Calculated properties

Within HSE06 hybrid DFT, Zn2As2O7 (C2/c) is found to have a theoretical minimum direct band gap of 4.32 eV and a theoretical band-gap energy (incl. SOC) of 4.19 eV.

CsHS₂O₆F₂ (C2/c, No. 15) was studied in HSE06 hybrid DFT, where its theoretical minimum direct band gap equals 7.82 eV and its theoretical band-gap energy (incl. SOC) equals 7.81 eV.

KNd2NbO6 (C2/m) was studied in HSE06 hybrid DFT (remark: 4f levels left out), where its theoretical minimum direct band gap equals 5.26 eV.

Within HSE06 hybrid DFT, SrPbMn2Cl8 (I-4m2) is found to have a theoretical minimum direct band gap of 4.74 eV and a theoretical band-gap energy (incl. SOC) of 3.88 eV.

Within HSE06 hybrid DFT, α-BaV₂(P₂O₇)₂ is found to have a theoretical minimum direct band gap of 3.20 eV.

Within HSE06 hybrid DFT, Ag2VO2(PO4) (C2/m) is found to have a theoretical minimum direct band gap of 3.34 eV and a theoretical band-gap energy (incl. SOC) of 3.22 eV.

Tc3Se4I (P21/c) was studied in HSE06 hybrid DFT, where its theoretical minimum direct band gap equals 1.45 eV, its theoretical band-gap energy (incl. SOC) equals 1.27 eV and its theoretical direct gap Eg,dir with spin-orbit coupling included equals 1.27 eV.

Within r²SCAN+rVV10, C₁₉H₁₆N₂O₂ (P1̄, No. 2) is found to have a theoretical minimum direct band gap of 2.71 eV.

Within HSE06 hybrid DFT, LiBaVCl₆ (lithium barium vanadium chloride) (P312, No. 149) is found to have a theoretical minimum direct band gap of 2.97 eV.

CaPdO3 (Pnma) was studied in HSE06 hybrid DFT, where its theoretical minimum direct band gap equals 1.70 eV and its theoretical band-gap energy (incl. SOC) equals 1.56 eV.

CaBi₂O₄ (calcium bismuth oxide) (C2/c, No. 15) was studied in HSE06 hybrid DFT, where its theoretical minimum direct band gap equals 3.92 eV, its crystallographic density Dx equals 6.78 g/cc and its formation energy ΔEcp relative to the most competing phases equals -23 meV/atom.

C₁₂H₁₄N₁₀O (P1̄, No. 2) was studied in HSE06 hybrid DFT, where its theoretical minimum direct band gap equals 4.17 eV and its theoretical band-gap energy (incl. SOC) equals 4.15 eV.

C₆H₅F (P4₃2₁2, No. 96) was studied in HSE06 hybrid DFT, where its theoretical minimum direct band gap equals 5.39 eV and its theoretical band-gap energy (incl. SOC) equals 5.36 eV.

Within HSE06 hybrid DFT, CaSeO₃ (calcium selenite) (P2₁/c, No. 14) is found to have a theoretical minimum direct band gap of 5.95 eV and a theoretical band-gap energy (incl. SOC) of 5.66 eV.

NaTbSiS₄ (P2₁/m, No. 11) was studied in HSE06 hybrid DFT (remark: 4f levels left out), where its theoretical minimum direct band gap equals 3.56 eV.

Within HSE06 hybrid DFT, argyrodite Li₆O(PO₄)Cl is found to have a theoretical minimum direct band gap of 7.29 eV and a theoretical band-gap energy (incl. SOC) of 7.28 eV.

Within r2SCAN meta-GGA, MgTiWO₆ (magnesium titanium tungsten oxide) (P3̄1c, No. 163) is found to have a theoretical minimum direct band gap of 3.41 eV and a theoretical band-gap energy (incl. SOC) of 3.30 eV.

LiLa₂O₂(AsO₄) (C2, No. 5) was studied in HSE06 hybrid DFT, where its theoretical minimum direct band gap equals 5.82 eV.

CsK2PdF5 (P4/mbm) was studied in HSE06 hybrid DFT, where its theoretical minimum direct band gap equals 4.66 eV, its theoretical band-gap energy (incl. SOC) equals 4.57 eV and its theoretical direct gap Eg,dir with spin-orbit coupling included equals 4.57 eV.

Within HSE06 hybrid DFT, Ba₂ZrS₄ (barium zirconium sulfide) (P2₁/m, No. 11) is found to have a theoretical minimum direct band gap of 3.30 eV and a theoretical band-gap energy (incl. SOC) of 3.30 eV.

Within HSE06 hybrid DFT, FrNaFe₂Cl₈ (francium sodium iron chloride) (C2/m, No. 12) is found to have a theoretical minimum direct band gap of 3.67 eV and a theoretical band-gap energy (incl. SOC) of 3.61 eV.

CuGa₂AsTe₂ (I4̄m2, No. 119) was studied in HSE06 hybrid DFT, where its theoretical minimum direct band gap equals 0.86 eV, its theoretical band-gap energy (incl. SOC) equals 0.67 eV, its crystallographic density Dx equals 5.68 g/cc and its formation energy ΔEcp relative to the most competing phases equals 18 meV/atom.

Within r2SCAN meta-GGA, La3GaOS5 (Pnma) is found to have a theoretical minimum direct band gap of 1.50 eV. Experimentally, it has a band gap of 2.3 eV (diffuse reflectance).

Ni(OH)₂ (nickel hydroxide) (P3̄m1, No. 164) was studied in HSE06 hybrid DFT, where its theoretical minimum direct band gap equals 4.87 eV. Experimentally, it has an optical gap of 3.7 eV (approximate, p-type, discharged electrode material, optical absorption).

YAcGeO₅ (C2/c, No. 15) was studied in HSE06 hybrid DFT, where its theoretical minimum direct band gap equals 4.99 eV, its theoretical band-gap energy (incl. SOC) equals 4.96 eV and its theoretical direct gap Eg,dir with spin-orbit coupling included equals 4.96 eV.

Within r²SCAN+rVV10, InHfSbS₅ (P2₁/m, No. 11) is found to have a theoretical minimum direct band gap of 0.98 eV.

Within HSE06 hybrid DFT, Cs2IrCl5F (I4mm) is found to have a theoretical minimum direct band gap of 1.55 eV.

Within HSE06 hybrid DFT, Cs₂NaCo(CN)₆ (cesium sodium hexacyanocobaltate(III)) (P2₁/c, No. 14) is found to have a theoretical minimum direct band gap of 6.88 eV and a theoretical band-gap energy (incl. SOC) of 6.85 eV.

KPaWO₆ (potassium protactinium tungsten oxide) (Imma, No. 74) was studied in r2SCAN meta-GGA, where its theoretical minimum direct band gap equals 2.46 eV and its theoretical band-gap energy (incl. SOC) equals 2.26 eV.

Within r²SCAN+rVV10, TlMgSbCl₆ (P312, No. 149) is found to have a theoretical minimum direct band gap of 3.42 eV and a theoretical band-gap energy (incl. SOC) of 3.09 eV.

Ca5GeSb2 (Pnma) was studied in HSE06 hybrid DFT, where its theoretical minimum direct band gap equals 0.65 eV, its theoretical band-gap energy (incl. SOC) equals 0.60 eV and its theoretical direct gap Eg,dir with spin-orbit coupling included equals 0.60 eV.

Within HSE06 hybrid DFT, GaSb (R-3m) is found to have a theoretical minimum direct band gap of 0.82 eV, a theoretical band-gap energy (incl. SOC) of 0.33 eV and a theoretical direct gap Eg,dir with spin-orbit coupling included of 0.58 eV. Experiment gives GaSb (cubic, F-43m) a band gap of 0.7 eV (300 K). Experiment gives GaSb (sphalerite, F-43m) a band gap of 0.7 eV.